Calculated properties

r²SCAN, from the optical spectrum gives C15 NaPt2 in Fd-3m a free-carrier plasma frequency ωp of 5.55 eV.

r2SCAN meta-GGA predicts that Li4 S1 Se1 in R-3m (1/1 superlattice) has a mean atomic volume of 16.6 Å³/atom.

HSEsol predicts that Bi1 Ca1 K1 in P4/nmm has an E_form of -0.82 eV/atom.

r2SCAN meta-GGA gives cristobalite-type boron phosphate in I-4 (biaxial ε∥ = +0.5%, (001) plane) a mean atomic volume of 10.6 Å³/atom. In experiments on unstrained BPO4 (I-4), the volume is 10.38 Å³/atom (diffraction).

DFT (PBE) gives zinc blende cadmium sulphide in F-43m (at 4 GPa) a calculated minimum direct band gap of 1.178 eV. Measurements on CdS (sphalerite, F-43m) at ambient pressure find a band gap of 2.4 eV.

r2SCAN meta-GGA predicts that Cu1 Sn1 U1 in P63mc has a net magnetization of 0.00 Bohr magnetons per atom.

a learned potential, quasi-harmonic to first order, on a structure that the potential relaxed and DFT didn't gives B4 Gd1 Ni4 in P42/n a MLIP-predicted CLTE at T = 300 K, averaged over the three axes of 8.2 ppm/°C, an average linear CTE (300–1000 K, MLIP) of 9.5 ppm/°C, a MLIP-predicted mode-averaged Gruneisen parameter at T = 300 K of 1.51, a (∂P/∂T)_V at 300 K from a machine-learned interatomic potential of 4.66 MPa/K, a MLIP-predicted coefficient of thermal expansion αa at 300 K of 7.0 ppm/°C and a linear thermal expansion coefficient along the b axis at 300 K from a machine-learned potential of 7.0 ppm/°C.

rev-vdW-DF2 predicts that SnI2·2H2O in Fmm2 has an E_form of -0.80 eV/atom.